Computed values

When the rutile SnO2 (100) surface in P42/mnm (12.1 Å thick layer) is calculated with DFT-r2SCAN, the surface ionization energy is 8.46 eV. In the lab, SnO2 (rutile, P42/mnm) shows a surface ionisation energy of 8.5 eV.
When the (10-10) surface of KAgBr2 in P-3m1 (7.3 Å film) is calculated with PW91, the surface ionization energy is 5.52 eV.
When a 2D form of MoTe2 is calculated with DFT-PBEsol, the ionization potential is 4.89 eV.
When the hexagonal CdTe (11-20) surface (6.9 Å thick layer) is calculated with DFT-r2SCAN, the surface ionization energy is 5.72 eV. When CdTe (F-43m) is measured, the surface ionisation energy is 5.8 eV.
When a 2D form of monoclinic Bi2InSbS2Te4 in Pm (2-layer-thick film) is calculated with HSE06@PBE (remark: doubtful), the surface ionization energy is 5.10 eV.
We ran HSE03 on a 2D form of SnGePCl (under an in-plane biaxial strain of +1.5%) and found that its ionization potential is 5.79 eV.
When a 2D form of CdBr2 (bilayer, 0° twist, Br atop Br) is calculated with DFT-HSE06, the ionization potential is 8.04 eV.
When the orthorhombic SbGa2P2As (100) surface in Imm2 (3.9 Å thick layer) is calculated with DFT-PBEsol, the surface ionization energy is 5.02 eV.
We ran PBE+D3(BJ) on a 2D form of monoclinic TaNbWS6 in Cm (2-layer-thick film) and found that its surface ionization energy is 5.81 eV.
When a 2D form of rhombohedral ZnGa2S4 in R-3m (1-layer) is calculated with r2SCAN+D3(BJ), the surface ionization energy is 5.48 eV.
When a 2D form of rhombohedral Sb2SeTe2 in R3m (2-layer-thick film) is calculated with HSE06@PBE (remark: doubtful), the surface ionization energy is 4.50 eV.
When a neutral Te-site vacancy in a sheet of ordered AlTe0.5Se0.5 (36-atom supercell) is calculated with DFT-PBEsol (remark: doubtful), the ionization potential is 5.36 eV.
We ran DFT-PBEsol on the monoclinic In3Al2P4Sb (010) surface in Cm (4.1 Å thick layer) and found that its surface ionization energy is 5.52 eV.
When a 2D form of ZnTe is calculated with DFT-HSE06, the ionization potential is 5.56 eV.
When a 2D form of SnS2 is calculated with HSEsol, the ionization potential is 7.38 eV.
When the α-V2O5 (010) surface in Pmmn (11.5 Å thick layer) is calculated with DFT (LDA), the surface ionization energy is 6.87 eV.